Calculated properties

As measured, Na2S (Fm-3m) at ambient pressure has a volume of 23.39 Å³/atom (diffraction). According to PBE, cubic sodium sulphide (at 6 gigapascals) has a volume of 20.3 Å³/atom.
According to PET-MAD-S 1.6 (machine-learned potential), InAuPdSn in P3m1 has a volume of 21.2 Å³/atom.
According to PBEsol, ordered In0.5Ga0.5N in P3m1 has a volume of 13.4 Å³/atom.
According to r²SCAN+rVV10, strontium azide in I422 has a volume of 14.5 Å³/atom.
According to r²SCAN+rVV10, Ba3Ca3TlBi2F in Amm2 has a volume of 34.7 Å³/atom.
According to PBEsol, Y2PtAu in Fm-3m has a volume of 21.4 Å³/atom.
When ZrPtSi (Pnma) is measured, the volume is 16.17 Å³/atom (295 K, diffraction). According to PBEsol, ZrPtSi in F-43m (remark: doubtful) has a volume of 18.6 Å³/atom.
According to r2SCAN, ordered Sn0.25Si0.75C in P-43m (+0.8% strain applied along the [111] axis) has a volume of 11.7 Å³/atom.
According to r2SCAN, Li3CuS2 in R3m has a volume of 14.7 Å³/atom.
According to r2SCAN, RhCuSi in Pnma has a volume of 12.4 Å³/atom.
According to PBEsol, BeZnSe2 in P-4m2 has a volume of 19.5 Å³/atom.
According to HSEsol, KAuCl3 in C2/m has a volume of 28.3 Å³/atom.
Experiment gives GaSe (P63/mmc) a volume of 24.24 Å³/atom (diffraction). According to vdW-DF-cx, 3R-gallium selenide has a volume of 24.5 Å³/atom.
At the PET-MAD-S 1.6 (machine-learned potential) level, InW3 in Fm-3m shows a volume of 16.9 Å³/atom.
According to LDA, Co3OsAl4 in Im-3m has a volume of 11.7 Å³/atom.
At the r²SCAN+rVV10 level, Na3Co3Te2O12 in P-1 shows a volume of 10.4 Å³/atom.
According to PET-OMat-S (machine-learned potential), ordered Sc0.5Al0.5N in P-4m2 (ε_biax = +1.5% in the (100) plane) has a volume of 12.8 Å³/atom.
At the r2SCAN level, LaZnGeO in P4/nmm shows a volume of 19.1 Å³/atom.
As measured, Au (Fm-3m) has a volume of 16.96 Å³/atom (diffraction). According to PBEsol, Au in Fm-3m has a volume of 17.0 Å³/atom.
Experiment gives Au2S (Pn-3m) a volume of 21.09 Å³/atom (diffraction). According to r²SCAN+rVV10, Au2S in Pbcm has a volume of 23.2 Å³/atom.
Experimentally, SrNb2O6 (P21/c) has a volume of 13.18 Å³/atom (diffraction). At the r2SCAN level, monoclinic strontium metaniobate shows a volume of 13.3 Å³/atom.
At the PET-OMAD-S (machine-learned potential) level, half-Heusler LuPdSb in F-43m shows a volume of 22.3 Å³/atom.
At the r²SCAN+rVV10 level, AlSbO3 in R-3 shows a volume of 13.9 Å³/atom.
According to r²SCAN+rVV10, sodium trithiocarbonate in C2/c has a volume of 25.4 Å³/atom.